Na3MgHP2O8 (P-1) was studied in r2SCAN, where its volume equals 11 Å³/atom. In the lab, Na3MgHP2O8 (P-1) shows a volume of 10.91 Å³/atom (293 K, diffraction).